Calculated properties

When F9 Fr3 Hg2 Pb1 (space group P-3m1, trigonal) is calculated with HSE, the calculated bandgap energy is 2.71 eV.
When a cubic Mo3Si(100)/cubic HfRu(100) junction is calculated with r2SCAN+rVV10, the interfacial work of separation is 4.88 J m-2, the minimum atom–atom distance between film and substrate is 2.36 Å and the ΔΦ (film relative to the substrate) is -0.0749 eV.
When Cu1 Ni1 Pd1 Sn2 (space group P3m1, trigonal) is calculated with GGA-PBEsol, the c33 is 207.5 GPa, the c44 is 33.24 GPa, the Poisson's ratio (Voigt–Reuss–Hill average) is 0.364, the polycrystalline P-wave velocity is 4.404 km s⁻¹, the aggregate shear-wave velocity V_S is 2.033 km s⁻¹ and the Debye temperature from elastic constants is 265.2 K.
We ran HSE06 with r2SCAN's spin-orbit shift on Bi2Se3 on MgPSe3 and found that its calculated bandgap of the bottom layer is 3.04 eV and its calculated bandgap of the top layer is 0.915 eV.
We ran r²SCAN on Ag1 S4 Ti1 Zr1 (space group Imm2, orthorhombic) and found that its mean atomic volume is 20.9 A^3/atom.
We ran PET-OMat-S+D3(BJ) (machine-learned potential) on YHI2 (space group R3m) and found that its mean atomic volume is 25.7 A^3/atom.
When N2 O11 Sr2 Ti6 (space group Cm, monoclinic) is calculated with r²SCAN, the calculated bandgap energy is 2.24 eV.
When holes in the valence band of Bi8 Te9 (space group R-3m, rhombohedral) is calculated with HSE06 with spin–orbit coupling, the Seebeck coefficient (1e+18 cm⁻³ doping, 600 K) is -12 uV/K, the Seebeck coefficient (1e+19 cm⁻³ doping, 600 K) is -8 uV/K, the Seebeck coefficient (1e+20 cm⁻³ doping, 600 K) is 16 uV/K and the Seebeck coefficient (1e+21 cm⁻³ doping, 600 K) is 44 uV/K.
When Cu2 Ge1 S3 (space group Cm, monoclinic) (Imm2 order) is calculated with LDA, the calculated bandgap energy is 0.00 eV. In experiments on Cu2 Ge1 S3 (Cc), the band gap is 1.59 eV (exciton photoluminescence).
We ran GFN1-xTB (tight binding) on B4 P3 Sb1 (space group Amm2, orthorhombic) (+1.5% uniaxial strain along [100]) and found that its mean atomic volume is 13.2 A^3/atom.
When B1 Cu2 In1 Se4 (space group I-4, tetragonal) is calculated with PBEsol+D3, the formation enthalpy is -0.21 eV per atom.
When the (11-20) surface of AlBNP (space group P3m1) (9.5 Å film) is calculated with BEEF-vdW, the surface IP is 5.31 eV.